MoSi2-type Hf2Cu in I4/mmm | phonons alone in r2SCAN, at 300 K | mean free path of electrons at 300 K in r2SCAN: 7.2 nm
ThPa3Co4Sn4 in P-43m | DFT (r2SCAN) | resistivity at 300 K of a square wire 8 nm wide in r2SCAN: 243.4 μΩ cm
LaSc3As4 in Pm-3m | optB88-vdW | bulk modulus: 77 GPa
MgIn2SnSb4 in I-4 | DFT (r2SCAN) | net moment: 0.00 μB/atom
(C4H8O2)(Br2) in C2/m | r2SCAN+D4 | net moment: 0.00 μB/atom
ScV2B6 in P6/mmm | DFT (r2SCAN) | shear modulus: 241.9 GPa | Young's modulus: 551 GPa
LiYPt2As2 in P6_3/mmc | DFT (r2SCAN) | density: 10.08 g/cm³ | energy above competing phases: 43 meV/atom | cohesive energy: 4.79 eV/atom | states at Fermi level: 0.32 per eV per atom
KLaGeS4 in P21 | DFT-PBE | energy of formation: -1.32 eV/atom
Hg2CdO3 in Cmcm | r2SCAN+rVV10 | volume: 15.3 Å³/atom
Li3TbBi2 in P-3m1 | DFT (r2SCAN) | energy of formation: -0.82 eV/atom
Nb2Fe3Si in P6_3/mmc, double counting: fixed, kelvin: 300 | PBEsol+DMFT at 300 K with a fixed double counting, paramagnetic | paramagnet's gap by DMFT: 0.0 eV | mass enhancement by DMFT: 2.9 | electronic heat capacity coefficient γ by DMFT, per formula unit: 82.2 mJ/(mol K²) | paramagnet's largest lasting local moment along one axis by DMFT: 0.8 μB | largest instantaneous local moment along one axis by DMFT: 1.98 μB
CdFeOCl3 in Cmcm | r2SCAN+U | largest atomic moment: 3.63 μB | magnetisation: 0.00 T | lead of parallel spins over the best other order: -174 meV per magnetic atom
Li2CaThSe4 in Pm | rev-vdW-DF2 | net moment: 0.00 μB/atom
Cs3Cu3Sb2 in R-3m | HSEsol | net moment: 0.00 μB/atom
ordered Na0.5Li0.5Cl in P4/mmm | r2SCAN+rVV10 | energy of formation: -2.10 eV/atom
K2Li3AlSe4 in C222 | DFT (r2SCAN) | highest vibration at Γ, without the longitudinal shift: 459 cm⁻¹ | frequency of the strongest Raman line: 193 cm⁻¹ | scattering efficiency of the strongest Raman line above 50 cm⁻¹: 256.4 10⁻⁹ per cm and steradian | scattering efficiency of all the Raman lines above 50 cm⁻¹, longitudinal ones aside: 491.1 10⁻⁹ per cm and steradian | share of the strongest Raman line in the area of all above 50 cm⁻¹, longitudinal ones aside: 52 %
Li2SiS3 in Cmc2_1 | r2SCAN+rVV10 (remark: without LO-TO splitting) | top optical phonon: 595 cm-1
AuCu3 in P-6m2 | MACE-MPA-0 (machine-learned potential) | energy of formation: 0.07 eV/atom; vs lab value: AuCu3 (phase not stated): formation enthalpy -6.84 kcal/mol (298.15 K)
ordered Mg0.5Zn0.5O in P-4m2, -1% biaxial strain in the (100) plane | DFT-PBEsol | mean electron mass: 0.26 m_e
Li3B2H in Cmcm | DFT-PBE | density: 1.16 g/cm³ | energy above competing phases: 117 meV/atom | cohesive energy: 3.40 eV/atom | states at Fermi level: 0.06 per eV per atom
MgCoN in P-6m2 | DFT (r2SCAN) | net moment: 0.00 μB/atom
Ba2CrTaO6 in P63/mmc | r2SCAN+U | largest atomic moment: 2.35 μB | magnetisation: 0.00 T | lead of parallel spins over the best other order: -57 meV per magnetic atom
CsIO3 in Pmn21 | r2SCAN+rVV10 | calculated least direct gap: 3.23 eV; vs lab value: CsIO3 (R3m): band gap 4.2 eV (powder)
gamma-InSe in R3m | r2SCAN+rVV10 | calculated least direct gap: 0.80 eV; vs lab value: smallest direct gap 1.35 eV (rhombohedral)